Task: estimate the DFT (r2SCAN) result for Y₅GaGe₂ (Cmcm, no. 63).
Answer: V/N 25.6 Å³/atom

Task: estimate the DFT (r2SCAN) result for Li₃LaAs₂ (P3̄m1, no. 164).
Answer: V/N 19.3 Å³/atom

Q: What does r²SCAN+rVV10 give for CrCl₃ (P6₃/mcm, no. 193)?
A: The V/N is 23.2 Å³/atom.
In experiments on CrCl3 (P3212), the volume is 22.60 Å³/atom (diffraction).

Task: estimate the DFT (r2SCAN) result for corundum-type Ga₂O₃.
Answer: V/N 9.6 Å³/atom
As measured, Ga2O3 (C2/m) has a volume of 10.44 Å³/atom (273 K, diffraction).

Task: estimate the r²SCAN+rVV10 result for RbZnAs (P6₃/mmc, no. 194).
Answer: V/N 27.8 Å³/atom

Task: estimate the DFT (LDA) result for t-ZrO₂.
Answer: V/N 10.8 Å³/atom
As measured, ZrO2 (P42/nmc) has a volume of 11.16 Å³/atom (diffraction).

Q: What does DFT (r2SCAN) give for Li₃PdH₃ (P4/nmm, no. 129)?
A: The V/N is 9.4 Å³/atom.

Q: What does DFT (r2SCAN) give for Tl₃Bi₂Mn₂Cl₁₃ (Cm, no. 8)?
A: The V/N is 29.3 Å³/atom.

Q: What does r²SCAN+rVV10 give for KTlBi₂S₄ (P2/m, no. 10)?
A: The V/N is 26.8 Å³/atom.

Q: What does DFT (r2SCAN) give for Ce₄Co₃Ir₇B₄ (R3̄m, no. 166)?
A: The V/N is 14.4 Å³/atom.

Q: What does DFT (r2SCAN) give for SnGe₄Pb (I4̄m2, no. 119)?
A: The V/N is 27.7 Å³/atom.

Q: What does r²SCAN+rVV10 give for NaCaPt2P2 (P-6m2)?
A: The V/N is 19.6 Å³/atom.

Task: estimate the HSE06+D3 result for LuOF (P4/nmm, no. 129).
Answer: V/N 12.5 Å³/atom

Q: What does DFT (PBEsol) give for TiCo₄P₂ (P4₂/mnm, no. 136)?
A: The V/N is 11.1 Å³/atom.

Task: estimate the rSCAN result for HfSiC₂ (P3m1, no. 156).
Answer: V/N 13.0 Å³/atom

Q: What does hybrid DFT (HSE06) give for Na₂CuN (C2/c, no. 15)?
A: The V/N is 15.2 Å³/atom.

Task: estimate the r²SCAN+rVV10 result for InSn₂Br₅ (I4/mcm, no. 140).
Answer: V/N 30.4 Å³/atom

Task: estimate the DFT (PBE) result for rock-salt PbSe (Fm-3m) (at 2 GPa).
Answer: V/N 28.8 Å³/atom
In the lab, PbSe (Fm-3m) at ambient pressure shows a volume of 28.67 Å³/atom (298 K, diffraction).

Task: estimate the r²SCAN+rVV10 result for BiInTe3 (P21/m).
Answer: V/N 33.2 Å³/atom

Q: What does rSCAN give for WSi3C4 (P3m1)?
A: The V/N is 10.9 Å³/atom.

Task: estimate the r²SCAN+U result for RbAgMnI₄ (I4̄, no. 82).
Answer: V/N 43.0 Å³/atom

Q: What does MACE-MPA-0 (machine-learned potential) give for delta-TiH2 (Fm-3m) (at 6 GPa)?
A: The V/N is 6.9 Å³/atom.
Measurements on TiH2 (Fm-3m) at ambient pressure find a volume of 7.42 Å³/atom (diffraction).

Task: estimate the DFT (r2SCAN) result for LaIr (Pnma).
Answer: V/N 24.0 Å³/atom

Q: What does DFT (r2SCAN) give for Ti₂FeOs (Fm3̄m, no. 225)?
A: The V/N is 13.8 Å³/atom.